Calculated properties

Task: estimate the r2SCAN+rVV10 result for orthorhombic K2[B(OH)3](C2O4) in Pnma.
Answer: gap slope with pressure -9.6 meV/GPa, theoretical gap slope with log volume 0.26 eV, theoretical least direct gap slope with log volume 0.23 eV and hydrostatic bulk modulus 27.0 GPa

Q: What does r2SCAN+rVV10 give for C14H9BrOS in P21?
A: The gap slope with pressure is -107 meV/GPa, the theoretical gap slope with log volume is 1.39 eV, the theoretical least direct gap slope with log volume is 1.50 eV and the hydrostatic bulk modulus is 12.9 GPa.

Task: estimate the r2SCAN+U result for orthorhombic Ca2VO3 in Immm.
Answer: gap slope with pressure -12.1 meV/GPa, theoretical gap slope with log volume 1.62 eV, theoretical least direct gap slope with log volume 1.53 eV, log moment slope with log volume 0.21 and hydrostatic bulk modulus 134 GPa

Q: What does r2SCAN+rVV10 give for monoclinic bismuth thiophosphate (BiPS4) in P21/c?
A: The gap slope with pressure is -78.0 meV/GPa, the theoretical gap slope with log volume is 1.40 eV, the theoretical least direct gap slope with log volume is 1.03 eV and the hydrostatic bulk modulus is 18.0 GPa.

Task: estimate the DFT-r2SCAN result for LiSGaF (LiSrGaF6) in P-31c.
Answer: gap slope with pressure 66.5 meV/GPa, theoretical gap slope with log volume -4.19 eV, theoretical least direct gap slope with log volume -4.39 eV and hydrostatic bulk modulus 63.1 GPa

Task: estimate the DFT-r2SCAN result for LiTa3O8 in C2/c.
Answer: gap slope with pressure 8.5 meV/GPa, theoretical gap slope with log volume -1.01 eV, theoretical least direct gap slope with log volume -1.05 eV and hydrostatic bulk modulus 119 GPa

Task: estimate the DFT-r2SCAN result for CuTaF6 in R-3.
Answer: gap slope with pressure -20.4 meV/GPa, theoretical gap slope with log volume 0.30 eV, theoretical least direct gap slope with log volume 0.17 eV and hydrostatic bulk modulus 14.8 GPa

Task: estimate the r2SCAN+rVV10 result for orthorhombic C16H16CaO5S in Cmc21.
Answer: gap slope with pressure -68.0 meV/GPa, theoretical gap slope with log volume 0.83 eV, theoretical least direct gap slope with log volume 0.72 eV and hydrostatic bulk modulus 12.2 GPa

Task: estimate the DFT-r2SCAN result for kurgantaite SrCaB5O9Cl·H2O.
Answer: gap slope with pressure 67.8 meV/GPa, theoretical gap slope with log volume -5.57 eV, theoretical least direct gap slope with log volume -5.35 eV and hydrostatic bulk modulus 82.1 GPa

Q: What does DFT-r2SCAN give for orthorhombic Mg3VN3 in Cmcm?
A: The gap slope with pressure is -13.2 meV/GPa, the theoretical gap slope with log volume is 1.60 eV, the theoretical least direct gap slope with log volume is 1.62 eV and the hydrostatic bulk modulus is 121 GPa.

Q: What does DFT-r2SCAN give for triclinic lithium tantalate (LiTaO3) in P-1?
A: The gap slope with pressure is 2.2 meV/GPa, the theoretical gap slope with log volume is -0.15 eV, the theoretical least direct gap slope with log volume is -0.15 eV and the hydrostatic bulk modulus is 67.4 GPa.
When LiTaO3 (trigonal, R3c) is measured, the bulk modulus is 126.36 GPa (298 K, adiabatic, Hill average of single-crystal elastic constants).

Task: estimate the r2SCAN+U result for triclinic Bi25FeO39 in P1.
Answer: gap slope with pressure -48.4 meV/GPa, theoretical gap slope with log volume 2.33 eV, log moment slope with log volume 0.00 and hydrostatic bulk modulus 48.2 GPa

Task: estimate the DFT-r2SCAN result for monoclinic CoRuSb4 in P2/m.
Answer: gap slope with pressure -6.1 meV/GPa, theoretical gap slope with log volume 0.68 eV, theoretical least direct gap slope with log volume 2.10 eV, log moment slope with log volume 8.93 and hydrostatic bulk modulus 112 GPa

Task: estimate the r2SCAN+rVV10 result for cubic BaAgP in P213.
Answer: gap slope with pressure -18.0 meV/GPa, theoretical gap slope with log volume 0.83 eV, theoretical least direct gap slope with log volume 0.89 eV and hydrostatic bulk modulus 46.3 GPa

Q: What does DFT-r2SCAN give for La2CuAlSe5 in Cmc21?
A: The gap slope with pressure is -36.6 meV/GPa, the theoretical gap slope with log volume is 2.26 eV, the theoretical least direct gap slope with log volume is 1.48 eV and the hydrostatic bulk modulus is 61.6 GPa.

Task: estimate the r2SCAN+rVV10 result for monoclinic C7H6CoN4 in C2/c.
Answer: gap slope with pressure -20.3 meV/GPa, theoretical gap slope with log volume 0.33 eV, theoretical least direct gap slope with log volume 0.35 eV, log moment slope with log volume 0.02 and hydrostatic bulk modulus 16.0 GPa

Q: What does r2SCAN+rVV10 give for Ge(BF4)2 in C2?
A: The gap slope with pressure is -47.5 meV/GPa, the theoretical gap slope with log volume is 1.23 eV, the theoretical least direct gap slope with log volume is 0.54 eV and the hydrostatic bulk modulus is 25.9 GPa.

Q: What does DFT-r2SCAN give for ZnAu2F8 in P21/c?
A: The gap slope with pressure is -7.7 meV/GPa, the theoretical gap slope with log volume is 0.19 eV, the theoretical least direct gap slope with log volume is 0.45 eV and the hydrostatic bulk modulus is 24.5 GPa.

Task: estimate the r2SCAN+rVV10 result for triclinic C30H20Co2N6O8 in P-1.
Answer: gap slope with pressure 22.7 meV/GPa, theoretical gap slope with log volume -0.36 eV, theoretical least direct gap slope with log volume -0.42 eV, log moment slope with log volume 0.02 and hydrostatic bulk modulus 15.9 GPa

Task: estimate the DFT-r2SCAN result for orthorhombic sodium triniobate (NaNb3O8) in Ibam.
Answer: gap slope with pressure 2.8 meV/GPa, theoretical gap slope with log volume -0.52 eV, theoretical least direct gap slope with log volume -0.89 eV and hydrostatic bulk modulus 187 GPa

Task: estimate the r2SCAN+U result for orthorhombic SrCa3Mn3TiO12 in Amm2.
Answer: gap slope with pressure 24.9 meV/GPa, theoretical gap slope with log volume -4.83 eV, log moment slope with log volume 0.40 and hydrostatic bulk modulus 194 GPa

Task: estimate the r2SCAN+U result for triclinic Mg2VWO6 in P1.
Answer: gap slope with pressure -7.2 meV/GPa, theoretical gap slope with log volume 1.37 eV, theoretical least direct gap slope with log volume 0.56 eV, log moment slope with log volume 0.12 and hydrostatic bulk modulus 189 GPa

Q: What does DFT-r2SCAN give for cubic BiCu7O12 in Im-3?
A: The gap slope with pressure is 2.0 meV/GPa, the theoretical gap slope with log volume is -0.41 eV, the theoretical least direct gap slope with log volume is -0.50 eV, the log moment slope with log volume is 0.21 and the hydrostatic bulk modulus is 205 GPa.

Task: estimate the DFT-r2SCAN result for KB5O7(OH)2 in P21/c.
Answer: gap slope with pressure 107 meV/GPa, theoretical gap slope with log volume -3.83 eV, theoretical least direct gap slope with log volume -4.37 eV and hydrostatic bulk modulus 35.8 GPa

Q: What does DFT-r2SCAN give for monoclinic Ca2Bi2O2Se3 in C2/m?
A: The gap slope with pressure is -117 meV/GPa, the theoretical gap slope with log volume is 4.78 eV, the theoretical least direct gap slope with log volume is 1.18 eV and the hydrostatic bulk modulus is 40.7 GPa.

Task: estimate the DFT-r2SCAN result for orthorhombic BaAu2P4 in Fddd.
Answer: gap slope with pressure 12.2 meV/GPa, theoretical gap slope with log volume -0.48 eV, theoretical least direct gap slope with log volume -0.67 eV and hydrostatic bulk modulus 39.2 GPa

Task: estimate the r2SCAN+U result for tetragonal CaNiCoF6 in P42nm.
Answer: gap slope with pressure -13.2 meV/GPa, theoretical gap slope with log volume 1.32 eV, theoretical least direct gap slope with log volume 1.23 eV, log moment slope with log volume 0.04 and hydrostatic bulk modulus 99.9 GPa

Q: What does r2SCAN+U give for orthorhombic ZnNi4O5 in Immm?
A: The gap slope with pressure is 26.7 meV/GPa, the theoretical gap slope with log volume is -5.57 eV, the theoretical least direct gap slope with log volume is -5.53 eV, the log moment slope with log volume is 0.11 and the hydrostatic bulk modulus is 209 GPa.

Q: What does DFT-r2SCAN give for geikielite (magnesium titanate)?
A: The gap slope with pressure is 10.4 meV/GPa, the theoretical gap slope with log volume is -1.83 eV, the theoretical least direct gap slope with log volume is -1.93 eV and the hydrostatic bulk modulus is 177 GPa.
Experimentally, it has a bulk modulus of 161 GPa (single crystal, high-pressure single-crystal X-ray diffraction).

Q: What does r2SCAN+U give for orthorhombic TmVO3 (remark: 4f levels left out; 4f moments left out)?
A: The gap slope with pressure is -2.2 meV/GPa, the theoretical gap slope with log volume is 0.46 eV, the theoretical least direct gap slope with log volume is 0.40 eV, the log moment slope with log volume is 0.29 and the hydrostatic bulk modulus is 206 GPa.

Task: estimate the DFT-r2SCAN result for hexagonal holmium hydroxide (remark: 4f levels left out).
Answer: gap slope with pressure 28.5 meV/GPa, theoretical gap slope with log volume -2.43 eV, theoretical least direct gap slope with log volume -2.43 eV and hydrostatic bulk modulus 85.3 GPa

Task: estimate the DFT-r2SCAN result for CuMgPdO4 in Imma.
Answer: gap slope with pressure -6.8 meV/GPa, theoretical gap slope with log volume 1.07 eV, theoretical least direct gap slope with log volume 0.69 eV, log moment slope with log volume 0.03 and hydrostatic bulk modulus 157 GPa